{"compound": "hexagonal N1 Re3", "space_group": "P-6m2", "method": "DFT-r2SCAN", "mean atomic volume [A^3/atom]": 12.2}
{"compound": "TiGeSb", "space_group": "P4/nmm", "method": "DFT-PBE", "E_form [eV per atom]": -0.43}
{"compound": "TaRhP", "space_group": "Pnma", "method": "optB86b-vdW", "ρ_calc [g/cm³]": 12.34, "decomposition energy ΔE_d (compound minus competing phases) [meV atom⁻¹]": 26, "density of states at the Fermi energy [per eV per atom]": 0.62}
{"compound": "tetragonal Al1 Ga1 In2 Sb4", "space_group": "P-4m2", "system": "+1% [001] uniaxial strain", "method": "PBE0", "theoretical minimum direct band gap [eV]": 1.303}
{"compound": "hexagonal Ge1 Pt1 Zr1", "space_group": "P-62m", "method": "DFT-r2SCAN", "mean atomic volume [A^3/atom]": 17.2, "experiment": "Ge1 Pt1 Zr1 (Pnma): volume = 16.91 Å³/atom (295 K, diffraction)"}
{"compound": "rhombohedral Co2 Fe1 Ir2", "space_group": "R-3m", "method": "DFT-r2SCAN", "E_form [eV per atom]": -0.01}
{"compound": "trigonal Li3 P2 Sn1", "space_group": "P-3m1", "method": "DFT-r2SCAN", "ρ_calc [g/cm³]": 3.46, "energy of cohesion [eV per atom]": 2.89, "density of states at the Fermi energy [per eV per atom]": 0.29}
{"compound": "cubic Ba1 Rh1 Sb1", "space_group": "P2_13", "method": "DFT-r2SCAN", "ρ_calc [g/cm³]": 6.87, "energy of cohesion [eV per atom]": 4.25, "density of states at the Fermi energy [per eV per atom]": 0.25}
{"compound": "Si2GeSn", "space_group": "Pmm2", "system": "+2.25% biaxial strain in the (001) plane", "method": "DFT (LDA)", "mean atomic volume [A^3/atom]": 24.0}
{"compound": "cubic Gd1 Li1 Mg1 Sn1", "space_group": "F-43m", "method": "DFT-r2SCAN", "shear modulus [GPa]": 15.1, "Young's modulus [GPa]": 40}
{"compound": "CsMgCd", "space_group": "I-42m", "method": "DFT-r2SCAN", "ρ_calc [g/cm³]": 3.57, "decomposition energy ΔE_d (compound minus competing phases) [meV atom⁻¹]": 130, "energy of cohesion [eV per atom]": 1.09, "density of states at the Fermi energy [per eV per atom]": 0.23}
{"compound": "monoclinic AgWO3(OH)·H2O", "space_group": "P2_1", "method": "at 0 K, r²SCAN+rVV10", "largest clamped electro-optic coefficient [pm/V]": 15.89, "maximum clamped electro-optic figure of merit n³r [pm/V]": 138.5, "maximum clamped n³r/ε (ε along the applied field) [pm/V]": 11.73}
{"compound": "orthorhombic Ag1 Cs1 Se1", "space_group": "Pnma", "method": "DFT-HSE06", "theoretical electronic band gap [eV]": 3.03}
{"compound": "ZSM-22-type SiO2 (TON) at 5.5 bar and 313 K", "system": "10% CF4, bal. N2, swing to P_low = 0.02 bar", "method": "VASP (rev-vdW-DF2)", "delta loading [mmol/g]": 0.340}
{"compound": "B2 RhY", "space_group": "Pm-3m", "method": "DFT (LDA)", "mean atomic volume [A^3/atom]": 18.9, "experiment": "volume = 19.77 Å³/atom (diffraction)"}
{"compound": "Na3As-type sodium antimonide", "method": "HSE06@PBE", "theoretical minimum direct band gap [eV]": 1.019, "experiment": "band gap = 1.1 eV (hexagonal, n-type photocathode)"}